Simulation summary

crystal; space group; case; functional; result; experiment
(113) intermetallic MoRh2 surface; Pnma, #62; -; r2SCAN meta-GGA; vacuum work function 4.78 eV; -
CaMnNiGe2 (calcium manganese nickel germanide); I-4m2, #119; -; r2SCAN meta-GGA; cell volume per atom 17.3 Å3/atom; -
Cs2CoSe2 (cesium cobalt selenide); Ibam, #72; -; r2SCAN+rVV10; "number of electrons in occupied 5p states per Cs atom 6.0; occupied Cs 5p band center relative to the valence band maximum -8.94 eV; number of electrons in occupied 3d states per Co atom 7.5; occupied Co 3d band center relative to the valence band maximum -2.16 eV; number of electrons in occupied 4p states per Se atom 5.2; occupied Se 4p band center relative to the valence band maximum -2.00 eV"; -
NdHo3S6 (neodymium holmium sulfide); P21/m, #11; -; r2SCAN meta-GGA; "elastic stiffness constant C44 39.8 GPa; elastic stiffness constant C55 37.9 GPa; elastic stiffness constant C66 26.5 GPa; elastic stiffness constant C15 0.1 GPa; elastic stiffness constant C25 -1.0 GPa; elastic stiffness constant C35 -9.5 GPa"; -
(10-14) TlInO4H2 surface; R-3m, #166; -; r2SCAN+rVV10; specific surface energy 0.74 J/m^2; -
intermetallic Sr2NiPd; R3m, #160; -; r2SCAN+rVV10; "distance between the nearest nickel and palladium atoms 2.45 angstrom; distance between the nearest strontium and nickel atoms 3.15 angstrom; distance between the nearest strontium and palladium atoms 3.15 angstrom"; -
Li3LaBi2; P-3m1; -; PET-OMat-S (machine-learned potential); formation energy from the elements -0.72 eV/atom; -
InGa3O6; P-1; -; r2SCAN meta-GGA; "distance between the nearest gallium and oxygen atoms 1.83 angstrom; distance between the nearest indium and oxygen atoms 2.11 angstrom"; -
Ba2Ni2CuN2 (barium nickel copper nitride); Cmce, #64; -; r2SCAN meta-GGA; density of electronic states at εF 0.30 per eV per atom; -
NaSrP (sodium strontium phosphide); P-62m, #189; -; r2SCAN meta-GGA; "NLO coefficient d_powder 11.9 pm/V; largest nonlinear optical coefficient d with fundamental and second harmonic polarised in the same direction 17.3 pm/V; Miller δ 0.064 pm/V"; -
Fr2AmF8 (francium americium fluoride); I4/mmm, #139; -; r2SCAN meta-GGA; "energy above the convex hull 28 meV per atom; density 4.80 g/cm³; formation energy with SOC -2.875 eV/atom"; -
γ-TaNO; -; -4.5% [001] uniaxial strain; HISS+SOC; calculated minimum direct band gap 4.207 eV; unstrained TaNO (C2/m): smallest direct gap = 2.59 eV (powder, optical)
Pb2InI5 (lead indium iodide); I4/mcm, #140; -; r2SCAN+rVV10; "bulk/shear modulus ratio 2.03; longitudinal sound velocity 2.30 km s⁻¹; transverse speed of sound 1.25 km s⁻¹; Debye sound velocity vD 1.40 km s⁻¹; characteristic Debye temperature Θ 125 K; theoretical minimum κL 0.24 W/m·K"; -
LaY2Cu2Al7; R-3m; -; r2SCAN meta-GGA; cell volume per atom 18.9 Å3/atom; -
intermetallic HfPd5Cu2; I4/mmm, #139; -; r2SCAN meta-GGA; "unscreened Drude plasma energy 2.89 eV; minimum Drude plasma frequency over polarization directions 2.65 eV; lowest plasmon excitation energy 8.82 eV; solar-weighted absorptance of an optically thick sample 38 %; T_lum (film thickness 10 nm) 14 %; bandwidth of hyperbolic dispersion 0.00 eV"; -
Nb7S8 (niobium sulfide); P3m1, #156; (10-11) surface, S-terminated, with S and Nb3S beneath; r2SCAN meta-GGA; vacuum work function 3.92 eV; -
intermetallic YSc3Pd2; Pmc21, #26; -; r2SCAN meta-GGA; "imaginary dielectric function ε2 (interband only) at 3 eV 9.6; imaginary dielectric function ε2 (interband only) at 5 eV 8.7"; -
C10H15N3O2; P2/c, #13; -; r2SCAN+rVV10; "bulk/shear modulus ratio 3.46; longitudinal sound velocity 3.60 km s⁻¹; transverse speed of sound 1.64 km s⁻¹; Debye sound velocity vD 1.85 km s⁻¹; characteristic Debye temperature Θ 273 K; theoretical minimum κL 0.94 W/m·K"; -
Ta3Ir12Ge2 (tantalum iridium germanide); C222, #21; -; r2SCAN meta-GGA; incompressibility 297 GPa; -
ordered InAs0.75P0.25; P-43m, #215; neutral P vacancy (V_P), P-rich chemical potentials; r2SCAN+rVV10; defect formation energy 2.78 eV; -
KNaCuF6 (potassium sodium copper fluoride); P312, #149; -; r2SCAN meta-GGA; "spin splitting between the valence band edges 0.62 eV; opposite-spin conduction band edge above the CBM 0.55 eV"; -
Pm-3m TmTl(100) on Fm-3m HoTe(100); -; -; r2SCAN+rVV10; "work of separation 1.50 J/m^2; shortest nearest-neighbor distance across the interface 2.90 angstrom; ΔΦ (TmTl relative to HoTe) 0.0277 eV"; -
Mn3SiB; P-6m2; (20-21) surface; r2SCAN meta-GGA; specific surface energy 1.77 J/m^2; -
intermetallic Cr3Pd12Cu; P4/mmm, #123; -; r2SCAN meta-GGA; incompressibility 170 GPa; -